{"compound": "MgGa₂", "space_group": "P6₃/mmc", "method": "isotropic Eliashberg theory in PBEsol", "superconducting transition temperature from isotropic Eliashberg theory [K]": 0.9}
{"compound": "3C-silicon carbide", "space_group": "F4̄3m", "system": "shear strain of +1.8% between the [001] and [110] directions", "method": "PBEsol", "lowest Γ-point phonon frequency excluding acoustic modes (imaginary reported as negative) [cm^-1]": 776.4}
{"compound": "rock-salt SrTe", "space_group": "Fm-3m", "system": "-3% uniaxial strain along [001]", "method": "PBEsol", "cell volume per atom [A^3/atom]": 35.3}
{"compound": "zinc-blende GaN", "space_group": "F-43m", "method": "PET-OMAD-S (machine-learned potential)", "Hill shear modulus [GPa]": 100.3, "isotropic Young's modulus in the Voigt–Reuss–Hill (VRH) scheme [GPa]": 253.7, "elastic constant C11 [GPa]": 261.3, "elastic constant C12 [GPa]": 138.8, "elastic constant C44 [GPa]": 139.6, "Γ-point frequency of the computational cell's topmost phonon branch [cm^-1]": 657.2, "observed": "C11 285 GPa (4.7 K, picosecond acoustics); GaN (F-43m): Young's modulus 293 GPa (film, Berkovich nanoindentation), C12 149 GPa (film, 515 nm, 295 K, surface Brillouin scattering), C44 157.7 GPa (film, 515 nm, 295 K, surface Brillouin scattering); GaN (P63mc): shear modulus 123 GPa (isotropic average of measured elastic constants)"}
{"compound": "MgAgSb", "space_group": "C2/m", "method": "PET-MAD, harmonic (on a structure that the potential relaxed and DFT didn't)", "wavenumber of the lowest-lying q = 0 optical phonon computed with an ML potential (negative for an unstable mode) [cm^-1]": 19, "MLIP highest zone-center phonon frequency without the non-analytical correction [cm^-1]": 233, "lowest phonon frequency at cell-doubling wavevectors from a machine-learning potential (negative if imaginary) [cm^-1]": 10, "MLIP minimum phonon frequency ω_min (negative if imaginary, otherwise 0) [cm^-1]": 0, "maximum phonon frequency (machine-learning potential) [cm^-1]": 233, "average vibrational frequency calculated with a machine-learned force field [cm^-1]": 117}
{"compound": "K2U3O9", "space_group": "P4mm", "method": "r²SCAN", "volumetric mass density [g/cc]": 6.72, "cohesive energy Ec [eV atom⁻¹]": 6.33}
{"compound": "trigonal strontium digermanide", "method": "PET-OMAD-S (machine-learned potential)", "ΔHf [eV atom⁻¹]": -0.54}
{"compound": "CsLuO₂", "space_group": "P3₁21", "method": "r²SCAN", "volumetric mass density [g/cc]": 6.19, "cohesive energy Ec [eV atom⁻¹]": 5.45, "observed": "CsLuO2 (phase not stated): density 7.8 g/cm³"}
{"compound": "TiGe₂O₆", "space_group": "Pbcn", "method": "r²SCAN", "net magnetic moment μ [μB per atom]": 0.00}
{"compound": "CuRh₂O₆", "space_group": "Pnnm", "method": "r²SCAN", "largest atomic magnetic moment [μ_B]": 0.85, "spontaneous magnetization [T]": 0.00, "magnetic energy difference ΔE = E_other − EFM (lowest-energy other order) [meV per magnetic atom]": -20}
{"compound": "manganese ditelluride (MnTe₂)", "space_group": "Pa3̄", "system": "(001) facet, 6.7 Å thick", "method": "PBE", "vacuum work function [eV]": 4.67}
{"compound": "B2 ruthenium aluminide", "system": "uniaxial strain ∥ [110]: -0.8%", "method": "r²SCAN", "density of states N(E) averaged over approximately EF ± 0.2 eV [states/eV per atom]": 0.743, "Fermi velocity averaged over the Fermi surface [10⁵ m/s]": 5.879, "unscreened plasma energy averaged over polarisation directions [eV]": 8.069, "direction-averaged ρλ [10⁻¹⁶ Ω m²]": 5.528, "ΔE vs. the undeformed cell [meV per atom]": 0.849, "stress along the uniaxial loading direction (positive for tension) [GPa]": -2.574}